First-principles data

Experiment gives Ba2FeSbO6 (hexagonal perovskite) a Néel temperature of 12 K. r2SCAN meta-GGA gives Ba2FeSbO6 (space group Fm-3m) a TN of 55 K, a T_ord (mean field) of 127 K, a ΘCW of -316 K, an energy span of the magnon dispersion of 25 meV, a speed of the fastest magnons of 15 km s⁻¹ and a slowest magnon speed of 4.3 km s⁻¹.
r2SCAN meta-GGA predicts that ScBC (space group P6₃/mmc) has an absorptive part of the interband relative permittivity at 3 eV of 13 and an absorptive part of the interband relative permittivity at 5 eV of 5.0.
r2SCAN meta-GGA predicts that LaCuAgIn (space group F4̄3m) has a real part of the dielectric constant at a wavelength of 633 nm of -12 and an imaginary part of the dielectric function at 633 nm of 15.
r²SCAN+U gives UNpO₅ (space group C2/c) a mean atoms-in-molecules (AIM) charge on U of 2.87 e, a mean atoms-in-molecules (AIM) charge on Np of 2.77 e and a mean atoms-in-molecules (AIM) charge on O of -1.13 e.
r2SCAN meta-GGA predicts that Os-189 Mossbauer data on BaAlOsO₆ (space group P312) has an Os Mössbauer isomer shift with respect to the ¹⁸⁹Ir source of -1.88 mm/s.
DFT-LDA gives a MgAg₂GeO₄(100) slab (space group I4̄) (12.5 Å thick film) (remark: doubtful: it includes the strain energy of another functional's geometry) a surface energy per unit area of 1.09 J/m².
HSE06 hybrid DFT gives ordered ZnSn₀.₅Si₀.₅As₂ (space group I4̄2m) a computed band gap of 0.78 eV.
r2SCAN meta-GGA gives Li₂ZrSe₃ (space group C2/m) a stiffness coefficient c11 of 91.4 GPa, a stiffness coefficient c12 of 25.0 GPa, a stiffness coefficient c13 of 18.8 GPa, a stiffness coefficient c22 of 92.7 GPa, a stiffness coefficient c23 of 18.7 GPa and a stiffness coefficient c33 of 75.7 GPa.
GGA-PBEsol gives CaAg₆Ge₂ (space group P4/mmm) (remark: without LO-TO splitting) a highest optical phonon frequency at Γ of 255 1/cm.
HSE12s gives substitutional hafnium on the zirconium site in Zr₃Ti₃Sn₂Si (space group P6̄2m) (on 1 of 9 sublattice sites) a D(E) averaged from about 0.4 eV below to about 0.4 eV above EF of 0.440 states/eV per atom.
r2SCAN meta-GGA gives Mg₆Ga₅Sn (space group Immm) a shear modulus G of 23.3 GPa, an E-modulus of 61.0 GPa, a Poisson coefficient of 0.31, a density ρ of 4.41 g cm⁻³, a bulk modulus (K) of 53.0 GPa and an A^U of 0.18.
HSE06 hybrid DFT gives Ba₆RhP₂I₃ (space group C2/m) a computed band gap of 1.92 eV.
HSE06 hybrid DFT gives LiLu₂RuO₆ (space group P2₁/c) an a-axis lattice constant of 5.195 angstrom, a cell parameter along the b axis of 5.571 angstrom, a length of lattice vector c of 9.073 angstrom, a density ρ of 8.402 g cm⁻³, a mean nearest-neighbour distance of 1.999 angstrom and an angle β between the conventional lattice vectors a and c of 123.5 degrees.
r2SCAN meta-GGA gives ordered Al₀.₈Ga₀.₂As (space group Imm2) an average volume per atom of 22.9 Å3/atom.
perturbation theory (r²SCAN) predicts that AuSbTe (space group C2/c) (temperature: 600, bands: hse06, carriers: holes, doping: 19) has a high-frequency dielectric constant used as input to AMSET of 37.0.
r²SCAN+rVV10 gives CuAlP₂Se₆ (space group R3) (temperature: 600 K) a frequency at 50% cumulative lattice thermal conductivity for 100 nm grains of 35 1/cm and a frequency at 90% cumulative lattice thermal conductivity for 100 nm grains of 86 1/cm.
r²SCAN + SOC gives holes in Al2WO6 (space group P42/mnm) a peak τ-scaled power factor σS²/τ at 300 K of 5.5 ×10¹⁰ W/(m K² s), a peak τ-scaled power factor σS²/τ at 600 K of 15 ×10¹⁰ W/(m K² s) and a peak τ-scaled power factor σS²/τ at 900 K of 25 ×10¹⁰ W/(m K² s).
r²SCAN+rVV10 predicts that HgCd₂SeS₂ (space group Cmc2₁) has a vibrational contribution to the free energy at 50 K of 26 meV/atom, a vibrational contribution to the free energy at 100 K of 18 meV/atom, a vibrational contribution to the free energy at 200 K of -8 meV/atom, a vibrational contribution to the free energy at 298 K of -46 meV/atom, a vibrational contribution to the free energy at 600 K of -205 meV/atom and a vibrational contribution to the free energy at 1000 K of -474 meV/atom.
As measured, Pt2Si (I4/mmm) has a formation enthalpy of -190 kJ/mol (298.15 K, calorimetry). r2SCAN meta-GGA gives tetragonal Pt₂Si a formation energy from the elements of -0.77 eV per atom.
r²SCAN+U and PBEsol+U predicts that Ti₂VO₅ (space group C2/c) has a static dielectric constant κ of 34.6.
r²SCAN+D3(BJ) predicts that BaO₃ (space group Aea2) (at p = 5 GPa) has a softest optical mode frequency at q = 0 (negative if unstable) of -45.66 1/cm, an average electronic part of the relative permittivity of 3.132 and a static refractive index n(0) averaged over directions of 1.770.
HSE06 + SOC gives p-type transport in Cu₃AsS₄ (space group I4̄2m) a peak τ-scaled power factor σS²/τ at 300 K of 19 ×10¹⁰ W/(m K² s), a peak τ-scaled power factor σS²/τ at 600 K of 52 ×10¹⁰ W/(m K² s) and a peak τ-scaled power factor σS²/τ at 900 K of 87 ×10¹⁰ W/(m K² s).
When KTa0.5Nb0.5O3 (alloy) is measured, the band gap is 3.6 eV. r2SCAN meta-GGA gives ordered KTa₀.₅Nb₀.₅O₃ (space group P4/mmm) a computed band gap of 2.00 eV.
r²SCAN+rVV10 predicts that K₂Ce₂TiS₆ (space group C2/m) has an E_hull of 86 meV/atom, an atomization energy per atom of 4.98 eV per atom and a density ρ of 3.30 g cm⁻³.
r²SCAN+rVV10 gives a Ba₂GeTe₂Se₂(001) slab (space group P2₁/m) (outermost layer Ba, subsurface Te) a direction-averaged surface stress (tensile positive) of 0.2 N/m.
HSE06 hybrid DFT gives holes trapped by the film itself in amorphous O₀.₆₃₆₄La₀.₁₈₁₈Si₀.₁₈₁₈ (remark: this method failed its lab check; a learned potential made the glass) a standard deviation of the (+2/+1) charge transition level above the VBM across sites of 0.44 eV, a standard deviation of the (+1/0) charge transition level above the VBM across sites of 0.19 eV and a standard deviation of the (+2/0) charge transition level above the VBM across sites of 0.20 eV.
r²SCAN with HSE06 band edges gives substitutional titanium on the vanadium site in RbVO(P₂O₇) (space group P2₁/c) (at the defect's most favorable μ limit) a formation energy at the VBM for charge state +1 of 1.09 eV, a formation energy at the VBM for charge state 0 of 2.14 eV and a formation energy at the VBM for charge state -1 of 3.77 eV.
r²SCAN+rVV10 gives TiNbTe₄ (space group P2/m) a volume-normalized absorption cross section of a small nanosphere in water (400–700 nm) of 15 μm²/μm³ and a volume-normalized absorption cross section of a small nanosphere in water (700–1350 nm) of 7.1 μm²/μm³.
r2SCAN meta-GGA predicts that La₂CoGaSn (space group P4/mmm) has a Sn 5p partial density of states at the Fermi level per eV per Sn atom of 0.60.
r2SCAN meta-GGA gives YCu₂O₄ (space group C2/c) a density ρ of 6.13 g cm⁻³, an energy above the convex hull of competing phases of -47 meV/atom and an atomization energy per atom of 5.23 eV per atom.
r²SCAN+rVV10 predicts that Pd₅Bi₂Te₂ (space group P6̄m2) has a net spin moment of 0.00 μ_B/atom.
r2SCAN meta-GGA predicts that Pb₄EuSb₃O₁₃ (space group Cm) has an average volume per atom of 14.9 Å3/atom.